Simulation summary

r2SCAN with HSE06 band edges gives F on O's site in LaAgOS in P4/nmm (in the growth that favours it most) (remark: The perfect crystal gains by a distortion that a defect or a carrier set off in another calculation, so it is probably unstable at 0 K, and these numbers are for the undistorted form) a formation energy for EF in the middle of the band gap of 0.11 eV.
HSE06+D3 gives orthorhombic CS₂ in Cmce, No. 64 (0.5 GPa) a calculated energy gap of 4.02 eV.
r²SCAN gives tetragonal Ti₂NbO₆ in P4₂/mnm, No. 136 an rms Fermi velocity of 2.96 10⁵ m/s, a Drude plasma frequency for E ∥ a of 2.52 eV, an unscreened plasma frequency along b of 2.52 eV and an unscreened plasma frequency along c of 2.81 eV.
r²SCAN predicts that Li2PbTa2O7 in I4/mmm has a formation energy relative to the convex hull of 25 meV atom⁻¹, a cohesive energy per atom of 6.13 eV per atom, a mass density of 8.09 g/cm³ and a formation energy with SOC of -2.618 eV per atom.
In the lab, CrPt3 (Pm-3m) shows an ordered moment of 2.88 μB (for Cr, polarized neutron diffraction). AM05 predicts that L12 CrPt₃ in Pm3̄m, No. 221 has a density of states within about 0.2 eV of the Fermi energy of 1.196 states/eV per atom, a spin polarization P close to the Fermi level of 58.96 % and a maximum site-projected spin moment of 2.650 μB.
r2SCAN with HSE06 band edges gives the O self-interstitial in rhombohedral GaAl₃O₆ in R3̄, No. 148 (at the chemical potential limit most favorable to the defect) (remark: further charges may be stable) a defect formation energy of the +2 charge state for EF at the valence band edge of 2.81 eV, a defect formation energy of the +1 charge state for EF at the valence band edge of 3.23 eV, a defect formation energy of the 0 charge state for EF at the valence band edge of 4.92 eV, a defect formation energy of the -1 charge state for EF at the valence band edge of 8.91 eV and a defect formation energy of the -2 charge state for EF at the valence band edge of 12.71 eV.
PET-OMat-S (machine-learned potential) predicts that tetragonal Zr₂Ti₂GeSi in P4mm, No. 99 has a bulk modulus K of 124 GPa.
r2SCAN with HSE06 band edges predicts that Cu vacancy in CuBO2 in I-42d (in the growth that favours it most) (remark: further charges may be stable; Its formation energy is below zero at every Fermi level, so either the crystal takes up this defect in bulk, or a competing phase that would limit it isn't listed) has a formation energy for EF in the middle of the band gap of -1.47 eV.